- CrMn2Ru (Fm-3m): r2SCAN meta-GGA elastic stiffness C11 217 GPa, elastic stiffness C12 108 GPa, elastic stiffness C44 105 GPa
- K1 Na2 P1 Se4 (P4̄2₁c): r²SCAN+rVV10 formation energy per atom -1.0 eV per atom
- Cu2 Rb1 S4 Ta1 (Ama2): r2SCAN meta-GGA largest principal value of the r2SCAN BTE lattice thermal conductivity tensor at 300 K 1.30 W/mK, mean κ_lat at 300 K with no phonon–isotope scattering (r2SCAN phonon BTE) 0.73 W/mK, four-phonon scattering fraction for heat-carrying modes at 300 K from the Boltzmann transport equation with r2SCAN 27.2 %, phonon MFP at 50% of cumulative κ_L at 300 K from the Boltzmann transport equation with r2SCAN 14.5 nm, phononic thermal conductivity κ_ph parallel to the crystallographic a axis at 300 K from the BTE at the r2SCAN level 0.60 W/mK, b-axis κ_l at T = 300 K obtained by solving the BTE with the r²SCAN functional 0.27 W/mK
- Ge2 N2 Zr3 (R3̄m): r2SCAN meta-GGA modulus of elasticity in shear 92 GPa, Young modulus 231 GPa
- NaBC₆H₃F₅ (P2₁), free carriers (electrons): HSE06 + spin-orbit coupling max. power factor/τ (T = 300 K) 3.3 ×10¹⁰ W/(m K² s), max. power factor/τ (T = 600 K) 7.9 ×10¹⁰ W/(m K² s), max. power factor/τ (T = 900 K) 12 ×10¹⁰ W/(m K² s)
- InBi (P4/nmm), -2% uniaxial strain along [110]: MACE-MPA-0 (machine-learned potential) (remark: doubtful: it relaxed to a cell whose proportions differ from the given one's by over 8%) cell volume per atom 32 Å³/atom [measured: unstrained InBi (P4/nmm): volume = 29.88 Å³/atom (diffraction)]
- In2 Mg1 Rh2 (P4/mbm): r2SCAN meta-GGA formation energy per atom -0.5 eV per atom
- K6Po2O (P-3m1): HSE06 hybrid DFT computed band gap 2.1 eV
- In in place of Ge or Si at the interface of NiSi0.5Ge0.5(10-1) on Si0.5Ge0.5(111), 1.88×10¹⁴ per cm²: HSE06 hybrid DFT (remark: an idealized interface; the same calculation in r2SCAN failed its lab check) dopant energy on the Si sublattice deep inside Si₀.₅Ge₀.₅, relative to the primary interface site 1.48 eV, E_rel (replacing Ge, Si₀.₅Ge₀.₅ atomic layer 3, ref. main interface site) 1.18 eV, E(Si site, 1st atomic layer of NiSi₀.₅Ge₀.₅) − E(main interface site) 0.00 eV, dopant energy on the Ge sublattice deep inside NiSi₀.₅Ge₀.₅, relative to the primary interface site 0.70 eV
- C14 Laves phase NbFe2 (P63/mmc): PBE0 magnetization M 1.6 μB/atom
- Mo₃Ru on a-ZrO₂: r²SCAN with HSE06 band edges (remark: a learned potential made the glass; doubtful) p-type SBH 3.80 eV
- Ca2MnSnCl8 (P2/m): r²SCAN+U+rVV10 average Bader volume per Ca atom 13.2 Å³, average Bader volume per Mn atom 11.5 Å³, average Bader volume per Sn atom 22.4 Å³, average Bader volume per Cl atom 32.2 Å³
- non-crystalline Al₀.₄O₀.₆: r²SCAN+rVV10 (remark: a learned potential made the glass; this method failed its lab check; its conductivities tend to be low) thermal conductivity (Allen-Feldman, 300 K) 1.55 W/mK, α(300 K) 0.631 mm²/s
- La5Si4 (P41212), (103) surface: r2SCAN meta-GGA surface energy γ 1.0 J m⁻²
- Al5 Mn2 Sc1 (I4/mmm), (100)-oriented surface, 9.8 Å thick: r2SCAN meta-GGA density of states within about 0.2 eV of the Fermi energy 0.477 states/eV per atom, spin polarisation near the Fermi level -15.00 %, maximum local spin moment 3.948 μB
- Co1 Nb1 Ru2 (Amm2): r2SCAN meta-GGA average Bader volume per Nb atom 12.4 Å³, average Bader volume per Co atom 12.1 Å³, average Bader volume per Ru atom 15.6 Å³
- In2S3 (I41/amd), Mg on In's site, site 8e at 0 0.25 0.2, in the growth that favours it most: r²SCAN with HSE06 band edges formation energy (charge +2, Fermi level at VBM) 0.69 eV, formation energy (charge 0, Fermi level at VBM) 1.02 eV, formation energy (charge -1, Fermi level at VBM) 1.55 eV
- amorphous Hf67Al27Zr6 oxide: r²SCAN+rVV10 (remark: a learned potential made the glass) density d 8.03 g/cc
- Re4 Si2 Y1 (P4₂/mnm): r2SCAN meta-GGA DOS at the Fermi level 0.49 per eV per atom
- Ac3 I1 S8 Si2 (C2/c), Mg_{Ac} defect, crystallographic site 8f, atomic coordinates (0.2, 0.38, 0.68): r²SCAN+rVV10 with HSE06 band edges unpaired-electron count n_unp at a net charge of +1 0.00, unpaired-electron count n_unp at a net charge of 0 1, unpaired-electron count n_unp at a net charge of -1 0.00
- amorphous SiO₂/largely crystalline HfO₂ with an oxide layer of 10.9×10¹⁴ cations/cm², of which 50% are Ag and 50% are Sr: r2SCAN meta-GGA (remark: a learned potential made the glass; this method failed its lab check) shift in threshold voltage -1.502 V, change in thickness on adding the layer 3.344 Å, ΔE per cation vs. crystalline oxide -0.480 eV
- SrGd2O4 (Pnma): HSE06 hybrid DFT HSE06 Young's modulus 154 GPa, G_HSE06 61 GPa, volumetric elastic modulus 109 GPa
- N4 Ti3 Y1 (Pm3̄m): r²SCAN+rVV10 cell volume per atom 11 Å³/atom
- Co2RuSi2 (I4/mmm), +2% biaxial strain in the (001) plane, other dimensions held: r2SCAN meta-GGA magnetization M 0.4 μB/atom